Simulation summary

cubic copper oxoselenite | HSE06 | magnitude of the largest Cu magnetic moment within atomic spheres 0.74 μ_B | magnitude of the largest O magnetic moment within atomic spheres 0.13 μ_B [experimental value: ordered moment = 0.61 μB (for Cu, total ordered moment per Cu, two-sublattice ferrimagnetic model, neutron powder diffraction)]
TlMn2O4 (C2/c, no. 15) | HSE06 | magnitude of the largest Mn magnetic moment within atomic spheres 4.13 μ_B
CoGe2F6 (C2/c, no. 15) | HSE06 | magnitude of the largest Co magnetic moment within atomic spheres 2.66 μ_B
Tl2NiCl3F (Immm, no. 71) | HSE06 | magnitude of the largest Ni magnetic moment within atomic spheres 1.69 μ_B
Ir2NiSi (I4/mcm, no. 140) | HSE06 | magnitude of the largest Ni magnetic moment within atomic spheres 0.77 μ_B | magnitude of the largest Ir magnetic moment within atomic spheres 0.14 μ_B
La2FePtO6 (P-1, no. 2) | HSE06 | magnitude of the largest Fe magnetic moment within atomic spheres 3.36 μ_B
Ca2Cr2O7 (P-1, no. 2) | HSE06 | magnitude of the largest Cr magnetic moment within atomic spheres 0.83 μ_B | magnitude of the largest O magnetic moment within atomic spheres 0.10 μ_B
K3Ba2CeO6 (C2/m, no. 12) | HSE06 | magnitude of the largest O magnetic moment within atomic spheres 0.23 μ_B
FeSbO2F2 (C2/c) | HSE06 | magnitude of the largest Fe magnetic moment within atomic spheres 4.08 μ_B | magnitude of the largest O magnetic moment within atomic spheres 0.10 μ_B
Ca3CoIrO6 (C2/c, no. 15) | HSE06 | magnitude of the largest Co magnetic moment within atomic spheres 2.64 μ_B | magnitude of the largest Ir magnetic moment within atomic spheres 0.49 μ_B
MnWO4 (C2/c) | HSE06 | magnitude of the largest Mn magnetic moment within atomic spheres 4.21 μ_B [experimental value: MnWO4 (P2/c): ordered moment = 4.6 μB (for Mn, at a low temperature, by neutron powder diffraction, on a polycrystal)]
BaFePuO6 (P-31c) | HSE06 | magnitude of the largest Fe magnetic moment within atomic spheres 4.01 μ_B | magnitude of the largest Pu magnetic moment within atomic spheres 1.30 μ_B